Q: What does DFT (r2SCAN) give for hexagonal B12Cr2V3 in P6/mmm?
A: The calculated density is 4.79 g/cm3, the energy above the lowest-energy combination of other phases is 22 meV atom⁻¹, the cohesive energy (E_coh) is 6.13 eV per atom and the total DOS at the Fermi energy is 0.25 per eV per atom.

Task: estimate the PET-MAD, harmonic, on a structure that the potential relaxed and DFT didn't result for tetragonal CuNa2Se4Ta in P-42m.
Answer: minimum optical mode frequency at Γ from a machine-learning force field (MLFF, imaginary modes negative) 10 1/cm, ω_max(Γ) (MLIP, no LO-TO splitting) 280 1/cm, minimum phonon frequency over cell-doubling q-points with a machine-learned interatomic potential (negative values denote imaginary frequencies) -3 1/cm and highest phonon frequency from a machine-learned interatomic potential 286 1/cm

Task: estimate the r2SCAN+rVV10 result for hexagonal In3P2Re in P-6m2.
Answer: calculated VBM–CBM gap 0.0 eV

Q: What does r2SCAN, of the electrons alone, at long wavelengths give for rhombohedral LiSe2Y in R-3m?
A: The optical anisotropy Δn is 0.203 and the real part of the refractive index is 2.466.

Task: estimate the hybrid DFT (HSE06) result for monoclinic S12Sn2Ti5 in C2/m.
Answer: calculated E_g^dir 0.78 eV

Task: estimate the DFT (PBE) result for trigonal C6Si5Zr in P31m.
Answer: ε(0) 16

Task: estimate the DFT (r2SCAN) result for hexagonal tantalum monohydride (TaH) in P6_3mc.
Answer: magnetization M 0.0 μB/atom

Task: estimate the r2SCAN, for one domain at 0 K result for rhombohedral rubidium iodate (RbIO3) in R3m.
Answer: absolute c-axis piezoelectric strain coefficient d_33 24.1 pC/N

Q: What does DFT (r2SCAN) give for tetragonal CGaMn2Ni in P4/mmm?
A: The maximum local moment m_max is 2.91 μ_B, the saturation magnetic polarisation J_s is 0.00 T, the modulus of the electron spin polarization P(E_F) is 0.0 % and the energy by which FM order is favored over the best competing order is -46 meV per magnetic atom.

Task: estimate the optB86b-vdW result for KSnAs in P63mc.
Answer: calculated density 4.11 g/cm3

Q: What does optB86b-vdW give for trigonal Ba3H4O5 in P-3m1?
A: The calculated density is 4.17 g/cm3 and the energy above the lowest-energy combination of other phases is 67 meV atom⁻¹.

Task: estimate the GW (G₀W₀@PBE) result for orthorhombic ordered Sn0.5Ge0.5N in Ima2.
Answer: calculated minimum direct band gap 2.210 eV

Q: What does DFT (PBEsol) give for Na4IBr3 in Pm-3m?
A: The harmonic mean of the directional hole effective masses is 0.881 mₑ, the isotropic shear modulus μ (Hill approximation) is 11.01 GPa, the VRH-averaged elastic modulus E is 27.89 GPa, the highest Γ-point phonon frequency of the simulation cell is 187.4 1/cm, the mixing enthalpy with respect to Fm-3m NaI and Fm-3m NaBr is 17.13 meV atom⁻¹ and the Poisson's ratio (Hill) is 0.267.

Q: What does r2SCAN+rVV10 give for monoclinic germylrubidium (RbGeH3) in Cm?
A: The magnetization M is 0.0 μB/atom.

Q: What does DFT (r2SCAN) give for LiCuO in I4/mmm?
A: The calculated density is 4.27 g/cm3 and the cohesive energy (E_coh) is 4.07 eV per atom.

Task: estimate the PBE+D3(BJ) result for rock-salt calcium sulfide in Fm-3m.
Answer: harmonic mean of the directional hole effective masses 0.489 mₑ

Task: estimate the PET-OMat-S+D3(BJ) (machine-learned potential) result for a sheet of YInTe2Cl2 in Pc (2 layers).
Answer: cleavage energy E_cl 0.2 J m⁻²

Task: estimate the DFT (r2SCAN) result for rhombohedral potassium azide (KN3) in R-3m.
Answer: harmonic mean of the directional hole effective masses 2.339 mₑ

Q: What does PBE+U linear response give for rhombohedral vanadium phosphorus trisulfide (VPS3) in R-3 (transition: Néel)?
A: The θ_CW (linear response) is -652 K, the magnon bandwidth from linear-response theory is 122 meV and the spin-wave velocity v_sw from linear-response theory is 45.3 km s⁻¹.

Q: What does hybrid DFT (HSE06) give for monoclinic bismuth tantalate (BiTaO4) in P2_1?
A: The calculated VBM–CBM gap is 3.7 eV.
In the lab, BiTaO4 (P-1) shows a band gap of 2.77 eV (powder, UV-visible diffuse reflectance).

Task: estimate the DFT (r2SCAN) result for orthorhombic CdH3In2P3Se in Cmc2_1.
Answer: calculated VBM–CBM gap 1.7 eV

Q: What does r2SCAN+U give for tetragonal O6Pb2TiV in I4mm?
A: The maximum local moment m_max is 0.71 μ_B, the saturation magnetic polarisation J_s is 0.00 T and the energy by which FM order is favored over the best competing order is -6 meV per magnetic atom.

Task: estimate the PET-OMat-S+D3(BJ) (machine-learned potential) result for a sheet of MgCl2 (two layers, turned 180°, Cl over Cl).
Answer: bilayer E_bind per unit area 0.134 J m⁻²

Q: What does r2SCAN+rVV10 give for monoclinic Be3F10K2Li2 in P2/c?
A: The mean atomic volume is 12 Å^3/atom.